DFT results

[WC] cubic MgPdCuGe (magnesium palladium copper germanide) (F4̄3m, No. 216): average DOS within approximately ±0.2 eV of the Fermi level = 0.278 states/eV per atom, ⟨vF⟩ = 8.900 10⁵ m/s
[r2SCAN meta-GGA] Cr on InAlAs2(001): interfacial energy per unit area (γ_int) = 1.65 J m⁻²
[SevenNet-l3i5 (machine-learned potential)] trigonal Ti₆O (titanium oxide) (P3̄1m, No. 162): average volume per atom = 15 Å3/atom; vs experiment: volume 15.43 Å³/atom (diffraction)
[r2SCAN with the coupling to phonons] orthorhombic Ti₂Ge₃Si (Amm2, No. 38), spin-orbit: if heavy: Sommerfeld coefficient γ (r2SCAN, SOC-corrected where applicable) = 4.16 mJ/(mol K²)
[r2SCAN+rVV10] rhombohedral yttrium tribromide (YBr₃) (R3̄, No. 148): energy above the hull (EAH) = 0.0 meV atom⁻¹, atomisation energy per atom = 4.33 eV atom⁻¹, ρ = 3.99 g/cm^3; vs experiment: cohesive energy 4.12 eV per atom (heats of formation), density 3.95 g/cm³ (FeCl3 type)
[r2SCAN+rVV10] triclinic C₁₃H₁₀N₂O₂ (P1̄, No. 2): mean Bader basin volume V_Bader of C = 10.1 Å3, mean Bader basin volume V_Bader of H = 5.7 Å3, mean Bader basin volume V_Bader of O = 17.1 Å3, mean Bader basin volume V_Bader of N = 19.0 Å3
[r2SCAN + SOC] tetragonal Li₂PdF₆ (lithium palladium fluoride) (P4₂/mnm, No. 136), electrons: Seebeck coefficient (1e+18 cm⁻³ doping, 300 K) = -803 μV K⁻¹, Seebeck coefficient (1e+19 cm⁻³ doping, 300 K) = -604 μV K⁻¹, Seebeck coefficient (1e+20 cm⁻³ doping, 300 K) = -406 μV K⁻¹, Seebeck coefficient (1e+21 cm⁻³ doping, 300 K) = -204 μV K⁻¹
[r2SCAN+rVV10] triclinic C₁₇H₁₁BrN₂ (P1̄, No. 2): hole mass mh at 15 degrees from [111] = 3.5 mₑ, hole mass mh at 10 degrees from [11̄0] = 6.2 mₑ, hole eff. mass (17° from ab-plane normal) = 8.0 mₑ